First-principles data

Calculations on rhombohedral YNi₃ in R3̄m, No. 166 with r²SCAN yield a L* of 83, a CIELAB a* (+ red, − green) of 0.00, a CIE b* of 3 and a C* value in CIELAB color space of 3.
In experiments on C12H12N2Te2 (P-1) at ambient pressure, the volume is 11.63 Å³/atom (93 K, diffraction). With r2SCAN+D3(BJ), we obtain for triclinic C₁₂H₁₂N₂Te₂ in P1̄, No. 2 (P = 3 GPa) (remark: doubtful: the cell isn't fully relaxed) a volume of 10 Å^3/atom.